Task: estimate the r2SCAN+rVV10 with HSE06 band edges result for a Te vacancy in Cd1 Mg1 Te4 Zn2 (I-42m) (in the growth that favours it most).
Answer: E_form at the VBM (q = +2) 0.32 eV, E_form at the VBM (q = +1) 1.41 eV, E_form at the VBM (q = 0) 2.04 eV, E_form at the VBM (q = -1) 4.09 eV, E_form at the VBM (q = -2) 5.72 eV and E_form at the VBM (q = -3) 8.72 eV

Task: estimate the r2SCAN+rVV10 result for Cl8 Hg1 K2 Re1 (P2/m).
Answer: energy above the convex hull 78 meV atom⁻¹, E_coh 3.12 eV atom⁻¹, density ρ 3.54 g/cm^3 and ΔHf (incl. SOC) -1.352 eV atom⁻¹

Task: estimate the r2SCAN+rVV10 result for Ba2 Bi1 Mn1 S5 (Cmc2_1).
Answer: dNN(Mn–S) 2.21 Å, dNN(Bi–S) 2.57 Å and dNN(Ba–S) 3.14 Å

Q: What does DFT (r2SCAN) give for the (310) surface of Cd1 Ir3 O8 (Cmmm)?
A: The specific surface energy is 1.24 J m-2.

Q: What does hybrid DFT (HSE06) give for a Hg vacancy in ordered Mg0.5Hg0.5Se (Cm) (site 2a at 0.75 0 0.24)?
A: The (2+/0) charge transition level above the VBM is 0.62 eV, the (2+/0) charge transition level below the CBM is 0.88 eV, the (0/2−) charge transition level above the VBM is 0.79 eV and the (0/2−) charge transition level below the CBM is 0.71 eV.

Q: What does DFT (r2SCAN) give for the (031) surface of Au1 Ca1 Rh1 (Imma)?
A: The specific surface energy is 1.15 J m-2.

Task: estimate the hybrid DFT (HSE06) result for Am4 O10 Pu1 (I4/mmm).
Answer: calculated energy gap 0.60 eV

Task: estimate the hybrid DFT (HSE06) result for an Au-for-Zn substitution (12-fold site) in N1 Zn3 Zr3 (Fd-3m) (1 in 12).
Answer: mean density of states in a window of roughly ±0.4 eV centred on EF 0.527 states/eV per atom

Q: What does DFT (r2SCAN) give for Ga3 Hf1 Ir2 Ni1 Zr2 (Amm2)?
A: The ⟨ε2^inter⟩ (800–2500 nm) is 28.

Q: What does DFT (LDA) give for BaSi2 (P6/mmm)?
A: The lowest zone-center optical phonon frequency (negative if imaginary) is -84.02 cm^-1.

Task: estimate the r2SCAN+rVV10 result for Al4 Ga1 In1 Pd4 (C2/m).
Answer: mean density of states in a window of roughly ±0.4 eV centred on EF 0.237 states/eV per atom and enthalpy of mixing ΔH_mix from the P-3m1 end members Pd2GaAl2 and Pd2InAl2 4.334 meV atom⁻¹

Q: What does r2SCAN+rVV10 give for Cl2 Lu1 S2 Sc1 (Pmm2)?
A: The Lu 5d electron count per atom (filled states) is 1.9, the Lu 4f electron count per atom (filled states) is 14, the occupied Lu 4f band center relative to the valence band maximum is -3.52 eV, the Sc 3d electron count per atom (filled states) is 1.5, the S 3p electron count per atom (filled states) is 4.8 and the occupied S 3p band center relative to the valence band maximum is -1.82 eV.

Q: What does r2SCAN with HSE06 band edges give for a S-for-F substitution in F5 Li1 Ti1 (C2/c) (site 4e at 0 0.93 0.25, in the growth that favours it most) (remark: further charges may be stable)?
A: The E_form at the VBM (q = +3) is -8.35 eV, the E_form at the VBM (q = +2) is -4.30 eV, the E_form at the VBM (q = +1) is -1.24 eV, the E_form at the VBM (q = 0) is 2.25 eV and the E_form at the VBM (q = -1) is 6.55 eV.

Q: What does r2SCAN+rVV10 with HSE06 band edges give for Fe(110) [Im-3m] deposited on SiO2(100) [P4_12_12] (remark: this method failed a lab check: a barrier's change between two metals on one substrate)?
A: The Schottky barrier height for electrons is 3.32 eV and the Schottky barrier height for holes is 4.24 eV.

Q: What does r2SCAN+rVV10 and r2SCAN give for K1 La1 S2 (R-3m)?
A: The dimensionless Fröhlich coupling strength for electrons is 2.34, the electron-polaron binding energy Eb is 85 meV, the polaron mass for electrons is 1.1 m_0, the hole Fröhlich coupling constant is 3.01, the hole polaron binding energy is 110 meV and the effective mass of the hole polaron is 2.5 m_0.

Task: estimate the DFT (r2SCAN) result for the (100) surface of Pd8CuIn2 (C2/m) (20.0 Å film).
Answer: ⟨dNN⟩ 2.669 Å, z_max − z_min of the slab's atomic positions 18.96 Å and minimum distance between any two atoms 2.611 Å

Q: What does DFT (r2SCAN) give for S2 Te1 Zn3 (Cc) (remark: signs depend on the cell's orientation)?
A: The d33 coefficient for second-harmonic generation is -22.2 pm/V, the d12 coefficient for second-harmonic generation is -15.6 pm/V, the d11 coefficient for second-harmonic generation is 14.6 pm/V, the d32 coefficient for second-harmonic generation is 11.3 pm/V, the d31 coefficient for second-harmonic generation is 10.7 pm/V and the d13 coefficient for second-harmonic generation is -0.14 pm/V.

Task: estimate the r2SCAN+rVV10 result for CsErSiS4 (P212121) (remark: 4f levels left out).
Answer: energy above the convex hull 0.0 meV atom⁻¹ and density ρ 4.16 g/cm^3
As measured, CsErSiS4 (phase not stated) has a density of 4.085 g/cm³ (X-ray density, orthorhombic).

Task: estimate the r2SCAN+U result for Cr1 O6 W1 Y1 (Pna2_1).
Answer: ΔEf -2.84 eV atom⁻¹

Task: estimate the MS2 result for BN (F-43m).
Answer: calculated minimum vertical gap between the valence and conduction bands 9.88 eV
Experimentally, BN (hexagonal (h-BN), P63/mmc) has a smallest direct gap of 6.45 eV (film, doped, 300 K, photocurrent excitation spectroscopy).

Task: estimate the DFT (r2SCAN) result for Ge1 O6 Se2 (P2_1/c) (at 300 K).
Answer: lattice thermal conductivity along the a axis within a single 100 nm grain 8.6 W/m-K, lattice contribution to the thermal conductivity along b within one grain of size 100 nm 3.9 W/m-K and lattice thermal conductivity along the c axis within a single 100 nm grain 6.4 W/m-K

Task: estimate the DFT (r2SCAN) result for CoSn on amorphous SiO2 (remark: a learned potential made the glass).
Answer: effective metal work function 4.33 eV, electrode work function (WF) after interface cleavage 4.39 eV and work of adhesion Wad for rigid separation 0.03 J m-2

Q: What does r2SCAN+U+rVV10 give for NiSnF6·6H2O (R-3)?
A: The Vzz(Ni) is 0.189 ×10²¹ V/m², the electric field gradient asymmetry η at the nickel nucleus is 0.00, the abs(CQ) for Ni is 0.741 MHz, the highest nuclear quadrupole resonance frequency of nickel is 0.371 MHz, the Vzz(Sn) is 0.118 ×10²¹ V/m² and the electric field gradient asymmetry η at the tin nucleus is 0.00.

Q: What does HSE06 with spin-orbit coupling give for Cs1 F1 Pb1 Te1 (P-6m2)?
A: The HSE06 spin splitting at the conduction band minimum is 1484 meV, the Eg (HSE06+SOC) is 0.50 eV, the spin splitting at the top of the valence band with the HSE06 hybrid functional is 490 meV, the Eg^dir − Eg (HSE06+SOC) is 0.00 eV and the valley splitting energy at the top of the valence band with the HSE06 hybrid functional is 490 meV.